The first electron affinity of tin is 1.11 eV.

The first electron affinity of boron is 0.28 eV.

Calcium has a first electron affinity of 0.025 eV.

The measured first electron affinity of lead is 0.36 eV.

The measured first electron affinity of tellurium is 1.97 eV.

For barium, the first electron affinity is 0.14 eV.

Tables give the first electron affinity of gallium as 0.30 eV.

The first electron affinity of tantalum is 0.33 eV.

Tables give the first electron affinity of uranium as 0.31 eV.

The first electron affinity of krypton is not positive, as its atom forms no stable anion.